Computed values

| Compound | Space group | measured | Theory | Result |
|---|---|---|---|---|
| FeTa7 | I4/mmm | - | GGA-PBEsol | stiffness matrix element C33 313.7 GPa; stiffness matrix element C44 64.64 GPa; Voigt-Reuss-Hill Poisson ratio ν_VRH 0.355; polycrystalline longitudinal elastic wave velocity vl 4.312 km s⁻¹; polycrystalline shear wave velocity 2.043 km s⁻¹; Debye temperature (elastic) 268.0 K |
| C4NNb5 | R-3m | - | GGA-PBEsol | stiffness matrix element C33 533.5 GPa; stiffness matrix element C44 233.0 GPa; Voigt-Reuss-Hill Poisson ratio ν_VRH 0.236; polycrystalline longitudinal elastic wave velocity vl 8.606 km s⁻¹; polycrystalline shear wave velocity 5.059 km s⁻¹; Debye temperature (elastic) 752.3 K |
| rock-salt HfN | - | C44 150 GPa (295 K, neutron scattering) | rVV10 | stiffness matrix element C33 562 GPa; stiffness matrix element C44 106 GPa; stiffness matrix element C66 106 GPa |
| Ca2Pd3Si | R-3m | - | HSE | stiffness matrix element C33 190.3 GPa; stiffness matrix element C44 22.77 GPa; Voigt-Reuss-Hill Poisson ratio ν_VRH 0.327; polycrystalline longitudinal elastic wave velocity vl 4.796 km s⁻¹; polycrystalline shear wave velocity 2.430 km s⁻¹; Debye temperature (elastic) 307.4 K |
| Cd2SiO4 | Fddd | - | GGA-PBEsol | stiffness matrix element C33 276 GPa; stiffness matrix element C44 22.4 GPa; stiffness matrix element C66 39.2 GPa |
| ordered Si0.5Sn0.5 | P3m1 | - | GGA-PBEsol | stiffness matrix element C33 129.5 GPa; stiffness matrix element C44 31.48 GPa; Voigt-Reuss-Hill Poisson ratio ν_VRH 0.245; Vickers hardness (empirical model) 5.729 GPa; polycrystalline longitudinal elastic wave velocity vl 4.975 km s⁻¹; polycrystalline shear wave velocity 2.891 km s⁻¹ |
| P2RhRuSr | I-4m2 | - | GGA-PBEsol | stiffness matrix element C33 93.96 GPa; stiffness matrix element C44 26.47 GPa; Voigt-Reuss-Hill Poisson ratio ν_VRH 0.275; polycrystalline longitudinal elastic wave velocity vl 5.010 km s⁻¹; polycrystalline shear wave velocity 2.790 km s⁻¹; Debye temperature (elastic) 353.3 K |
| Ca2LaAl9 | R-3m | - | GGA-PBEsol | stiffness matrix element C33 134.6 GPa; stiffness matrix element C44 39.08 GPa; Voigt-Reuss-Hill Poisson ratio ν_VRH 0.245; polycrystalline longitudinal elastic wave velocity vl 6.215 km s⁻¹; polycrystalline shear wave velocity 3.613 km s⁻¹; Debye temperature (elastic) 438.4 K |
| Ti4InC2As | P-6m2 | - | GGA-PBEsol | stiffness matrix element C33 272.8 GPa; stiffness matrix element C44 112.9 GPa; Voigt-Reuss-Hill Poisson ratio ν_VRH 0.273; polycrystalline longitudinal elastic wave velocity vl 6.601 km s⁻¹; polycrystalline shear wave velocity 3.691 km s⁻¹; Debye temperature (elastic) 509.8 K |